## AlAu₄ (I4/m), (110) surface, film 10.2 angstroms in thickness
SCAN+rVV10 results
remark: doubtful: it includes the strain energy of another functional's geometry
surface formation energy: 0.93 J m⁻²

## scheelite-type MoBaO₄, [100] axis strained by +3%, remaining dimensions unchanged
HSE06 results
theoretical min. direct gap: 5.664 eV
E_strain: 3.671 meV per atom
σ_uniaxial (tensile > 0): 2.594 GPa
measured: unstrained MoBaO4 (scheelite, I41/a): optical gap = 4.47 eV (powder, ball-milled 30 min at 850 rpm, crystallite size 27 nm, UV-Vis absorption)

## C₃H₄LiN₇O (P1̄), free carriers (electrons)
r²SCAN+SOC results
(S²σ/τ)_max at T = 300 K: 5.1 ×10¹⁰ W/(m K² s)
(S²σ/τ)_max at T = 600 K: 9.2 ×10¹⁰ W/(m K² s)
(S²σ/τ)_max at T = 900 K: 12 ×10¹⁰ W/(m K² s)

## BiSrRb (P4/nmm), (001) surface
r²SCAN+rVV10 results
surface formation energy: 0.22 J m⁻²

## Ga₃Fe₇ (P1̄), Cd on the Ga site (next to 12 Fe), 1 out of 9
HSE06 results
N(E) within ~0.4 eV of E_F: 0.372 states/eV per atom
degree of spin polarisation around E_F: -36.09 %
cell spin magnetic moment: 56.76 Bohr magnetons
largest atomic spin magnetic moment: 2.937 Bohr magnetons

## W₂FeCl₁₀ (C2/c)
r²SCAN+U+rVV10 results
theoretical E_gap: 0.58 eV

## Si, complex formed by Ni in an interstitial position and substitutional Zn
HSE06 results
complex binding energy (Zn(Si)[0] + Niᵢ[0] -> (Zn(Si)–Niᵢ)[0], > 0 is attractive): 1.11 eV
complex binding energy (Zn(Si)[1-] + Niᵢ[0] -> (Zn(Si)–Niᵢ)[1-], > 0 is attractive): 0.80 eV

## LaPd2Au2Zn (Cmmm)
r²SCAN results
rigidity modulus: 38.3 GPa
Young modulus: 104 GPa
Poisson ratio (ν): 0.36
ρ_calc: 11.7 g/cm^3
B: 124 GPa
elastic anisotropy (universal index): 1.1

## Sr10(PO4)6S (P-3), holes
HSE06+SOC results
remark: The holes are so heavy that they may hop rather than move in bands, which the calculation assumes
Seebeck coefficient S at T = 600 K and doping concentration 1e+18 cm⁻³: 749 μV/K
Seebeck coefficient S at T = 600 K and doping concentration 1e+19 cm⁻³: 550 μV/K
Seebeck coefficient S at T = 600 K and doping concentration 1e+20 cm⁻³: 351 μV/K
Seebeck coefficient S at T = 600 K and doping concentration 1e+21 cm⁻³: 142 μV/K

## CaAsI (P21/m)
r²SCAN+rVV10 results
solar absorptance of an opaque sample: 67 %
daylight transmission at 10 nm thickness: 46 %
bandwidth of hyperbolic dispersion: 0.00 eV
⟨ε_2^inter⟩ (800–2500 nm): 7.8

## Lu₂SiO₅ (P2₁/c), Ga on the Si site, 1 out of 4
HSE06 results
cell parameter a: 9.161 angstrom
b: 6.720 angstrom
lattice constant c: 6.618 angstrom
average distance from the dopant site to its 4 nearest neighbors: 1.831 angstrom
ΔV/V (per-atom volumes): 1.405 %

## VBO₄ (P1̄)
r²SCAN shifted to the HSE06 gap results
refractive index at 589 nm for light polarized at 40° to b: 2.06
principal refractive index at 589 nm (axis inclined 46° to c): 2.07
refractive index at 589 nm for light polarized at 34° to a: 2.10

## InZnSiN₃ (Cc)
PBEsol results
mean separation ⟨d⟩ between zinc and its 4 closest neighbors: 2.045 angstrom

## Al₃Co₈Mn₄Ge (R3̄m)
r²SCAN+SOC results
magnetocrystalline anisotropy constant: -0.047 MJ/m³
magnetic anisotropy energy (MAE): -0.0044 meV per magnetic atom
net spin magnetization: 1.11 T

## CdMgSb₄ (C222₁)
r²SCAN+rVV10 results
largest eigenvalue of κ_lat (r2SCAN, phonon BTE, T = 300 K): 1.25 W/(m K)

## CuCoCr4S8 (F-43m)
r²SCAN results
Cu magnetic moment: -0.13 Bohr magnetons
Co magnetic moment: -2.27 Bohr magnetons
Cr magnetic moment: 2.68 Bohr magnetons

## MgN₂H₆Cl₂ (Imma)
GW (G0W0 from r²SCAN) results
theoretical E_gap: 8.30 eV

## hydrogenated amorphous silicon, with 10% H, H vacancy
HSE06 results
remark: this method failed its lab check in oxides; a learned potential made the glass; the carrier often lies away from the defect
CTL standard deviation across sites, (+1/-1), relative to E_VBM: 0.13 eV

## Cr₄AlAgSe₈ (F4̄3m)
r²SCAN results
N_v at 300 K: 1.4e+20 cm^-3
valence-band separation E_v1 − E_v2 within the VBM spin channel: 0.00 eV
energy distance to the opposite-spin VBM: 0.03 eV

## CrCaO₄ (I4₁/a)
HSE06 results
theoretical E_gap: 3.58 eV

## Au₃PS₄ (P4̄3m)
HSE06 results
average volume per atom: 21.3 Å³ per atom

## alpha-quartz SiO₂, complex formed by the Si vacancy and Zr on the Si site
HSE06 results
remark: a lower state of Zr_Si–v_Si(+1) may be missing; Zr_Si–v_Si can rearrange into a lower defect
donor level (1+/0) above E_v: 1.06 eV
donor level (1+/0) below E_c: 6.72 eV

## C₁₅H₂₄Cl₂FeN₂₄O₈ (R3)
r²SCAN+rVV10 results
mean atoms-in-molecules (AIM) basin volume for Fe: 8.1 Å^3
mean atoms-in-molecules (AIM) basin volume for C: 8.3 Å^3
mean atoms-in-molecules (AIM) basin volume for O: 18.2 Å^3
mean atoms-in-molecules (AIM) basin volume for N: 11.3 Å^3
mean atoms-in-molecules (AIM) basin volume for H: 5.6 Å^3
mean atoms-in-molecules (AIM) basin volume for Cl: 5.5 Å^3

## W₃HfCs₂O₁₂ (C2)
HSE06 results
theoretical E_g (direct): 4.43 eV
theoretical SOC-corrected band gap: 4.35 eV
theoretical minimum direct band gap with spin-orbit coupling: 4.40 eV
measured: CsHf0.5W1.5O6 (alloy, Fd-3m): band gap = 3.5 eV (diffuse reflectance)